DFT results

1. 2H-copper indium oxide: DFT-PBEsol (remark: doubtful) harmonic mean of the directional hole effective masses 2.672 m_0
2. CrNbF6 (space group I4/mmm): PBE+U D_calc 2.99 g cm⁻³
3. Fe2IrMnO8 (space group C2/m): DFT-r2SCAN D_calc 6.74 g cm⁻³, energy above the convex hull of competing phases 16 meV atom⁻¹, energy of cohesion 4.96 eV atom⁻¹, N(E_F) 0.34 per eV per atom
4. ordered Ga0.5Al0.5P (space group P3m1), uniaxial [11-20] strain of -3%, laterally clamped: DFT-PBEsol average distance from each atom to its closest neighbor 2.330 Å, shortest bond length from Ga to its first coordination sphere 2.329 Å, distance from gallium to the furthest atom in its first coordination sphere 2.348 Å
5. BaH8IrMg2 (space group P-3m1): r²SCAN+rVV10 heat of formation -0.47 eV atom⁻¹
6. marcasite FeS2 (space group Pnnm), +3% uniaxial strain along [001]: DFT-PBEsol (remark: without LO-TO splitting) highest phonon wavenumber at q = 0 (without LO–TO splitting) 476 1/cm; vs lab value: unstrained FeS2 (Pnnm): highest zone-centre phonon 455 cm⁻¹ (Raman scattering)
7. CaI3(SCN) (space group P21): r²SCAN+rVV10 heat of formation -0.62 eV atom⁻¹
8. fluorite CdF2 (space group Fm-3m): DFT-PBEsol lowest Γ-point phonon frequency excluding acoustic modes (imaginary reported as negative) 223.3 1/cm, isotropic average of the lattice thermal conductivity tensor at 300 K 4.159 W/m·K, mean κ_lat of the monoisotopic crystal at T = 300 K 4.170 W/m·K; vs lab value: thermal conductivity 4.3 W/(m K) (300 K)
9. CuSbSe2 (space group P3m1): DFT-r2SCAN largest principal effective mass of holes 0.77 m_0, hole DOS mass 3.96 m_0, energy separation between the highest and second-highest valence bands at the VBM k-point 0.27 eV, minimum VB1–VB2 splitting over states near the VBM 0.10 eV, highest conduction- or valence-band effective mass m* in any direction 1.56 m_0
10. LuNi2Sb2Y (space group P-4m2): PET-OMAD-S (machine-learned potential) arithmetic mean of the Voigt and Reuss shear moduli 55.30 GPa, VRH-averaged elastic modulus E 140.3 GPa, largest normal-mode wavenumber at the simulation cell's Brillouin-zone center 214.3 1/cm, energy relative to the composition-weighted average of LuNiSb and YNiSb in their F-43m forms 3.81 meV atom⁻¹, Poisson's ratio (Hill) 0.269, polycrystalline longitudinal sound velocity 4.520 km s⁻¹
11. KLi3S4Ti (space group P-43m): r²SCANh atomic volume 25.4 Å3/atom
12. Ba2VWO6 (space group Fm-3m): r²SCAN+U atomic volume 13.2 Å3/atom